Calculated properties

According to r2SCAN+rVV10, Be(BH4)2 (C2/c) has a volume of 7.8 Å³/atom. When Be(BH4)2 (I41cd) is measured, the volume is 9.59 Å³/atom (diffraction).
According to r2SCAN+U, clinopyroxene LiGe2VO6 has a shear modulus of 60.3 GPa, a Young's modulus of 152 GPa, a Poisson ratio of 0.26, a density of 4.49 g/cm³, a hydrostatic bulk modulus of 103 GPa and a universal anisotropy index of 0.18.